DFT results

Q: What does PBEsol+DMFT give for Hf$_2$NbC$_3$ (space group P$\bar{3}$m1)?
A: The γ is 3.882 mJ/(mol K²).

Q: What does PBEsol+DMFT give for VSn$_4$S$_{10}$ (space group P$\bar{3}$m1)?
A: The γ is 65.84 mJ/(mol K²).

Q: What does PBEsol+DMFT give for HfMgTi$_2$Sb$_2$ (space group I4mm)?
A: The γ is 12.666 mJ/(mol K²).

Q: What does PBEsol+DMFT give for SrCoHgGa$_2$ (space group P4/mmm)?
A: The γ is 7.560 mJ/(mol K²).

Q: What does PBEsol+DMFT give for Co$_2$Ag (space group I4/mmm)?
A: The γ is 96.24 mJ/(mol K²).

Q: What does PBEsol+DMFT give for niobium diarsenide (NbAs$_2$) (space group C2/m)?
A: The γ is 0.549 mJ/(mol K²).
In experiments on it, the Sommerfeld coefficient is 0.45 mJ/(mol K²) (from the specific heat, on a single crystal).

Task: estimate the PBEsol+DMFT result for Cd1 Co2 Nd1 (space group #51) (remark: doubtful: differences from other cells or methods may come from unequal k-meshes, smearings or other settings).
Answer: γ 47.68 mJ/(mol K²)

Task: estimate the PBEsol+DMFT result for TaVIr$_2$ (space group P4/mmm) (P4/mmm-type order, 0% pairs of dissimilar atoms).
Answer: γ 9.776 mJ/(mol K²)